bixbyite In2O3, hole carriers by HSE06 + SOC (remark: The holes are so heavy that they may hop rather than move in bands, which the calculation assumes) => (PF/τ)_max (300 K) 21 ×10¹⁰ W/(m K² s), (PF/τ)_max (600 K) 26 ×10¹⁰ W/(m K² s), (PF/τ)_max (900 K) 25 ×10¹⁰ W/(m K² s)
monoclinic SrSnS2 (space group No. 14) by r2SCAN+rVV10 => shear modulus μ 20.4 GPa, Young's modulus E 51.9 GPa, Poisson coefficient 0.27, volumetric mass density 4.32 g/cm^3, bulk modulus 36.9 GPa, universal anisotropic index 1.8
orthorhombic BaNiSn3 (space group No. 31) by r2SCAN meta-GGA => reflectance at 450 nm 54 %, reflectance at 550 nm 58 %, reflectance at 633 nm 61 %, reflectance at 650 nm 62 %
rhombohedral Rb11Ag3O5 (space group No. 160) by r2SCAN+rVV10 => volumetric mass density 4.52 g/cm^3, cohesion energy 2.55 eV per atom, DOS(EF) 0.119 per eV per atom
monoclinic BaIn2(P2O7)2 (space group No. 15), absolute temperature 600 K by r2SCAN meta-GGA => phonon frequency below which 50% of the heat is carried for a grain size of 100 nm 59 cm-1, phonon frequency below which 90% of the heat is carried for a grain size of 100 nm 332 cm-1
cubic NbWMo2 (space group No. 225) by r2SCAN meta-GGA => interband contribution to ε2 at 3 eV 22, interband contribution to ε2 at 5 eV 22
trigonal MgSn2S3 (space group No. 164) by DFT (PBEsol) => lowest q = 0 optical phonon frequency ν_opt (minus sign if imaginary) 63.73 cm-1
trigonal Ba2RhSn6 (space group No. 164) by r2SCAN meta-GGA => absorption cross section per particle volume (C_abs/V) for a small sphere immersed in water, 400 to 700 nm 15 μm²/μm³, absorption cross section per particle volume (C_abs/V) for a small sphere immersed in water, 700 to 1350 nm 5.1 μm²/μm³
orthorhombic Na2AgCuCl5 (space group No. 36) by r2SCAN+U => resistivity–mean free path product along the worst axis 320 ×10⁻¹⁶ Ω m², current spin polarization -100 %
orthorhombic BaTbAgTe3 (space group No. 63) by r2SCAN+rVV10 => lattice vibrational free energy at 50 K 15 meV per atom, lattice vibrational free energy at 100 K 7 meV per atom, lattice vibrational free energy at 200 K -25 meV per atom, lattice vibrational free energy at 298 K -69 meV per atom, lattice vibrational free energy at 600 K -249 meV per atom, lattice vibrational free energy at 1000 K -547 meV per atom
alpha-ZnP2O6, point defect Cl_O, 8f site at (0.15, 0.26, 0.19), most favorable growth conditions for the defect by r2SCAN with HSE06 band edges => defect formation energy at mid-gap 1.63 eV
tetragonal LiZnPSe4 (space group No. 82) by HSE06 hybrid DFT => calculated minimum direct energy gap 3.06 eV, calculated band gap with SOC 2.59 eV
hexagonal Hg3AsS4Cl (space group No. 186), structure relaxed at the r²SCAN level by HISS => calculated energy band gap 2.73 eV [experimental value: optical gap = 2.41 eV (taken as an indirect gap, at room temperature, from a Tauc plot of absorption, on a single crystal)]
tetragonal Hf3ZrAu2 (space group No. 99) by r2SCAN meta-GGA => B0 138 GPa
rhombohedral Sn2Se3 (space group No. 167), (0001) face, 13.0 Å thick film by r2SCAN+D3(BJ) => calculated direct band gap 0.436 eV
orthorhombic SrCaTi2O6 (space group No. 26) by r2SCAN meta-GGA => √⟨u²⟩ per Cartesian component for Sr at 0 K 0.040 Å, √⟨u²⟩ per Cartesian component for Ca at 0 K 0.052 Å, √⟨u²⟩ per Cartesian component for Ti at 0 K 0.039 Å, √⟨u²⟩ per Cartesian component for O at 0 K 0.058 Å